Compound & Symmetry & System & Theory & Remark & Result & experiment \\
\hline
hexagonal tungsten disulphide & P$\bar{6}$m2 & Ta$_\text{W}$, lattice site 1a (0 0 0), growth environment most favourable for its incorporation & r²SCAN+rVV10 with HSE06 band edges & further charges may be stable & formation energy for E$_{F}$ in the middle of the band gap -0.51 eV & - \\
type-IV clathrate Si & P6/mmm & - & DFT (r2SCAN) & - & m$_{e}$* (∥ ab) 0.40 m_e; electron effective mass along c 0.88 m_e & Si (Fd-3m): electron mass 0.26 mₑ (a conductivity mass); Si (phase not stated): electron mass 0.19 m_e (light electrons (smaller of two masses)) \\
tetragonal SrZn$_{2}$Al$_{2}$ & P4/mmm & - & DFT (r2SCAN) & metallic, and in good metals electrons carry most of the heat & electronic part of the thermal conductivity at 300 K derived from the electrical resistivity via the W–F law 64 W/m-K; K/G 1.22; longitudinal sound velocity 5.43 km/s; transverse sound velocity 3.40 km/s; average sound velocity 3.75 km/s; Debye temperature θ$_{D}$ 408 K; minimum lattice thermal conductivity κ$_{min}$ 0.91 W/m-K & - \\
K$_{0.5}$Ag$_{0.5}$Nb$_{0.75}$Sb$_{0.25}$O$_{3}$/KNb$_{0.25}$Sb$_{0.75}$O$_{3}$ heterojunction on KTaO$_{3}$(001) & - & - & a dielectric-dependent hybrid with spin–orbit coupling & - & hole barrier from K$_{0.5}$Ag$_{0.5}$Nb$_{0.75}$Sb$_{0.25}$O$_{3}$ into KNb$_{0.25}$Sb$_{0.75}$O$_{3}$ 0.451 eV; computed band gap E$_{g}$ of K$_{0.5}$Ag$_{0.5}$Nb$_{0.75}$Sb$_{0.25}$O$_{3}$ 2.959 eV; computed band gap E$_{g}$ of KNb$_{0.25}$Sb$_{0.75}$O$_{3}$ 3.078 eV & - \\
Mg2Hg4Te3Se3 & P1 & - & LAK & doubtful: it includes the strain energy of another functional's geometry & E$_{mix}$ (ref. MgHg$_{2}$Te$_{3}$ and MgHg$_{2}$Se$_{3}$, both Imm2) 23.16 meV atom⁻¹ & - \\
rhombohedral TiTa(PO$_{4}$)$_{3}$ & R3c & - & DFT (r2SCAN) & - & u$_{rms}$ of O along c at 298 K 0.121 Å; r.m.s. amplitude of thermal vibration of O transverse to the c-axis at T = 298 K 0.120 Å & - \\
rhombohedral IrTe$_{6}$Br$_{3}$ & R$\bar{3}$c & +1.5% [0001] uniaxial strain & rev-vdW-DF2 & - & computed minimum vertical band gap 1.057 eV & - \\
RbKCo4Te4 & C2/m & no spin & DFT (PBEsol) & - & volume 23 A^3/atom & - \\
Mg(0001) on top of TbAs(100) & - & - & r²SCAN+rVV10 & - & work of separation 0.933 J m-2; shortest nearest-neighbour distance across the interface 2.65 Å; work function difference (Mg minus TbAs) -0.106 eV & - \\
trigonal ordered Ge$_{0.5}$Si$_{0.5}$H & P$\bar{3}$m1 & - & hybrid DFT (HSE06) & - & total magnetic moment per atom 0.0 μ_B/atom & - \\
tetragonal Zn$_{5}$Ga$_{2}$ & I4/mmm & - & DFT (r2SCAN) & - & unscreened plasma frequency 10.00 eV; v$_{F}$,rms 14.4 ×10⁵ m/s; resistivity–mean free path product (ρλ) 7.41 ×10⁻¹⁶ Ω m²; minimum plasma frequency 8.99 eV; plasma frequency along the direction where it is highest 10.47 eV; resistivity × MFP along the best axis 6.92 ×10⁻¹⁶ Ω m² & - \\
W3Mo & I4/mmm & - & DFT (r2SCAN) & - & plasma frequency along the a axis 7.5 eV; ħω_p,c 7.5 eV & - \\
monoclinic BaV$_{10}$O$_{17}$ & C2/c & transition: Curie & r²SCAN+U linear response & - & mean-field Curie temperature from linear-response theory 621 K & - \\
tetragonal In$_{2}$SeS$_{2}$ & I4$_{1}$md & neutral V$_\text{In}$, In-rich regime & r²SCAN+rVV10 & - & ΔE$_{f}$ 3.8 eV & - \\
Ba2SbZnN & P4/mmm & - & hybrid DFT (HSE06) & - & computed band gap E$_{g}$ 0.0 eV & - \\
monoclinic C$_{6}$H$_{4}$Cl$_{2}$MnN$_{2}$ & P2$_{1}$/c & - & r²SCAN+rVV10 & - & F$_{vib}$(50 K) 166 meV atom⁻¹; F$_{vib}$(100 K) 164 meV atom⁻¹; F$_{vib}$(200 K) 155 meV atom⁻¹; F$_{vib}$(298 K) 140 meV atom⁻¹; F$_{vib}$(600 K) 72 meV atom⁻¹; F$_{vib}$(1000 K) -61 meV atom⁻¹ & - \\
trigonal CsNaWF$_{6}$ & P$\bar{3}$1c & - & r²SCAN+U & - & average Bader volume of Cs 37.5 Å3; average Bader volume of Na 8.4 Å3; average Bader volume of W 11.4 Å3; average Bader volume of F 17.6 Å3 & - \\
rhombohedral MgSc$_{4}$PtCu$_{2}$ & R$\bar{3}$m & - & DFT (r2SCAN) & - & ΔE$_{f}$ -0.5 eV/atom & - \\
cubic Cu$_{3}$Co$_{4}$ZrO$_{12}$ & Im$\bar{3}$ & - & r²SCAN+U & - & volume magnetization μ$_{0M}$ 0.066 T; spin polarization ratio at the Fermi level 100 % & - \\
tetragonal Pt$_{3}$Cu$_{4}$ & I4/mmm & - & DFT (r2SCAN) & - & volume 13 A^3/atom & - \\
orthorhombic SrAgGe & Imm2 & - & DFT (r2SCAN) & - & ρλ product along the least favorable axis 48.1 ×10⁻¹⁶ Ω m² & - \\
monoclinic Cu$_{2}$Ge$_{3}$O$_{8}$ & C2/m & - & r²SCAN+U & - & modulus of elasticity in shear 79 GPa; Young's modulus 205 GPa & - \\
tetragonal Sc$_{15}$C$_{19}$ & P4/mnc & - & DFT (r2SCAN) & - & smallest carbon–carbon separation d$_{min}$ 1.33 Å; Sc–C nearest-neighbor distance 2.14 Å & - \\
monoclinic KSnPS$_{4}$ & P2$_{1}$/c & - & DFT (r2SCAN) & - & dE_g/dP -314 meV/GPa; computed volume deformation potential of the band gap a$_{V}$ 2.99 eV; computed volume deformation potential of the minimum direct band gap 2.62 eV; K 9.5 GPa & - \\
NaLiTa2O6 & R3 & R3 order with 46% unlike pairs & r²SCAN+D3(BJ) & - & volume 12 A^3/atom & - \\
orthorhombic LuSeF & Pnma & - & DFT (r2SCAN) & - & Lu–F nearest-neighbor distance 2.24 Å; Lu–Se nearest-neighbor distance 2.78 Å & - \\
orthorhombic barium plumbate & Pnma & - & hybrid DFT (HSE06) & - & computed direct band gap 2.70 eV & - \\
RhZn2Al6 & P-62m & - & DFT (r2SCAN) & - & optical absorption per unit volume of a small spherical particle in water between 400 and 700 nm 7.4 μm²/μm³; optical absorption per unit volume of a small spherical particle in water between 700 and 1350 nm 3.0 μm²/μm³ & - \\
L12 SnNi$_{3}$ & Pm$\bar{3}$m & - & rSCAN & - & electronic density of states near the Fermi level (within about 0.4 eV) 0.784 states/eV per atom & - \\
monoclinic MnGa$_{2}$Br$_{4}$Cl$_{4}$ & C2/m & - & r²SCAN+U+rVV10 shifted to the HSE06 gap & - & n$_{b}$(589 nm) 1.77; refractive index for 589 nm light polarised at an angle of 43° to the a-axis 1.87; 589 nm refractive index for polarization 46° off the c-axis 1.90 & - \\
Rb3Pb2MnF9 & P-3m1 & - & r²SCAN+U & - & total magnetic moment per atom 0.3 μ_B/atom & - \\
orthorhombic AlMoO$_{4}$ & Cmmm & - & r²SCAN+U & - & F$_{vib}$(50 K) 80 meV atom⁻¹; F$_{vib}$(100 K) 79 meV atom⁻¹; F$_{vib}$(200 K) 74 meV atom⁻¹; F$_{vib}$(298 K) 62 meV atom⁻¹; F$_{vib}$(600 K) -7 meV atom⁻¹; F$_{vib}$(1000 K) -152 meV atom⁻¹ & - \\